First-principles data

In the lab, Li2PbGeS4 (I-42m) shows a band gap of 2.41 eV (tetragonal).
Q: What does GW (G0W0 from r²SCAN) give for tetragonal Li2PbGeS4 (space group I-42m) (remark: doubtful: the result may have an error that comes from the set-up or the analysis)?
A: The calculated energy band gap is 3.05 eV.

Experiment gives Mo2SeS3 (alloy, P63/mmc) an optical gap of 1.79 eV (1 layer, photoluminescence).
Q: What does GW (G0W0 from PBEsol) give for a sheet of monoclinic Mo2SeS3 (space group Pm) (2-layer)?
A: The calculated energy band gap is 1.81 eV.

Task: estimate the HSE result for orthorhombic K2CoO3 (space group Cmcm).
Answer: calculated energy band gap 2.30 eV

Task: estimate the GW (G0W0 from r²SCAN) result for tetragonal MgCdSe2 (space group P-4m2).
Answer: calculated energy band gap 3.08 eV

Task: estimate the HSE result for monoclinic BeAl2SiN4 (space group Pc).
Answer: calculated energy band gap 6.42 eV

Task: estimate the HSE result for triclinic C16H13Cl (space group P-1).
Answer: calculated energy band gap 4.01 eV

Task: estimate the HSE result for orthorhombic SrCuGa2Sn (space group Imm2) (with the lattice vectors of SrAuGa2Sn).
Answer: calculated energy band gap 0.00 eV

Q: What does HSE give for MgGa2TeSe3 (space group P1)?
A: The calculated energy band gap is 2.59 eV.

Task: estimate the r²SCAN+rVV10 result for tetragonal RbKEu2As2 (space group P4mm).
Answer: calculated energy band gap 0.12 eV

Task: estimate the HSE result for tetragonal Sr6(BP4O16)(PO4) (space group I-4c2).
Answer: calculated energy band gap 6.59 eV

Q: What does HSE give for trigonal MgPt2O6 (space group P-31m)?
A: The calculated energy band gap is 0.00 eV.

Task: estimate the r²SCAN result for Na2GdTbO4 (space group I-4m2) (remark: 4f levels left out).
Answer: calculated energy band gap 4.55 eV

Task: estimate the r²SCAN+U result for monoclinic Lu2CuB4O10 (space group P21/c).
Answer: calculated energy band gap 2.20 eV

Q: What does HSE give for Cd2SiO4 (space group Fddd)?
A: The calculated energy band gap is 3.22 eV.

Q: What does r²SCAN+rVV10 give for cubic Rb2NaPBr6 (space group Fm-3m)?
A: The calculated energy band gap is 2.32 eV.

In the lab, unstrained BN (hexagonal, P63/mmc) shows a band gap of 5.96 eV.
Q: What does HSE give for orthorhombic boron nitride (space group Fmm2) (-1% biaxial strain parallel to (010))?
A: The calculated energy band gap is 4.68 eV.

Q: What does r²SCAN+rVV10 give for rhombohedral hafnium oxysulfide (space group R-3m)?
A: The calculated energy band gap is 2.71 eV.

Task: estimate the HSEsol result for TlRbLi2TeSe (space group Pm) (+3% biaxial strain in the (001) plane).
Answer: calculated energy band gap 1.90 eV

Task: estimate the HSE result for CaPtO3 (space group Cmcm).
Answer: calculated energy band gap 3.11 eV

Q: What does HSE give for BiSbS3 (space group Pnma)?
A: The calculated energy band gap is 1.86 eV.

Task: estimate the HSE12s result for orthorhombic WGa2 (space group Cmcm).
Answer: calculated energy band gap 0.00 eV

Task: estimate the HSE result for tetragonal Sc2AgCu2 (space group I4/mmm).
Answer: calculated energy band gap 0.00 eV

Task: estimate the BEEF-vdW result for cubic CuVO3 (space group Im-3) ((001)-plane biaxial strain: -3%, cell clamped out of plane).
Answer: calculated energy band gap 0.00 eV

Experiment gives CdGeAs2 (I-42d) a band gap of 0.53 eV (0 K).
Q: What does G0W0 from r²SCAN, plus r²SCAN's shift by spin-orbit coupling give for chalcopyrite CdGeAs2 (space group I-42d) (on the r2SCAN+rVV10 structure)?
A: The calculated energy band gap is 0.37 eV.

Q: What does HSE give for monoclinic GeSiS3 (space group C2/m)?
A: The calculated energy band gap is 2.42 eV.

Experimentally, Ag2O (Pn-3m) has a band gap of 1.4 eV.
Q: What does GW (G0W0 from HSE06) give for cubic disilver oxide (space group Pn-3m)?
A: The calculated energy band gap is 1.78 eV.

Task: estimate the HSE result for BaO2 (space group Immm).
Answer: calculated energy band gap 3.99 eV

Q: What does HSE give for triclinic BaCuO2(O2) (space group P-1)?
A: The calculated energy band gap is 2.58 eV.

Q: What does GGA-PBEsol give for trigonal Ba2SrCd2 (space group P-3m1) (with the lattice vectors of Ba2SrIn2)?
A: The calculated energy band gap is 0.00 eV.

Q: What does HSE give for rhombohedral FrTcF6 (space group R-3m)?
A: The calculated energy band gap is 1.99 eV.

Q: What does rev-vdW-DF2 give for monoclinic tetrabromomethane?
A: The calculated energy band gap is 2.70 eV.

Q: What does MS1 give for orthorhombic TaMoIr2 (space group Pmmm)?
A: The calculated energy band gap is 0.00 eV.